Simulation summary

We ran PET-OMat-S (machine-learned potential) on Re3Os (space group Pm-3n) and found that its formation energy is 0.2 eV per atom.

When AlAuTi (space group F-43m) is calculated with r²SCAN, the bulk modulus is 131 GPa.

In the lab, Ga4Sr (I4/mmm) shows a volume of 21.22 Å³/atom (120 K, diffraction). When Ga4Sr (space group Fmmm) is calculated with PET-OMAD-S (machine-learned potential), the volume is 21 Å³ per atom.

In the lab, CdCu2SiS4 (Pmn21) shows a band gap of 2.45 eV (orthorhombic) and a density of 4.27 g/cm³ (orthorhombic, X-ray density). We ran HSE06 on wurtz-stannite CdCu2SiS4 and found that its theoretical least direct gap is 2.33 eV, its density is 4.22 g/cm³ and its energy above competing phases is -31 meV/atom.

We ran GGA-PBEsol on In2PSb (space group P3m1) and found that its lattice constant a is 4.368 Å, its lattice constant c is 7.220 Å, its density is 5.322 g/cm³ and its mean distance to the nearest neighbour is 2.622 Å.

We ran r²SCAN+rVV10 on V2CeCaO8 (space group I-4m2) and found that its volume is 14 Å³ per atom.

When TiLaO3 (space group R-3c) is calculated with r²SCAN, the states at Fermi level is 0.28 per eV per atom.

Experimentally, TiCs2I2Br4 (alloy, Fm-3m) has an optical gap of 1.13 eV (indirect optical onset). When TiCs2I2Br4 (space group I4/mmm) is calculated with DD-r²SCANH with spin-orbit coupling, the theoretical band gap is 2.7 eV.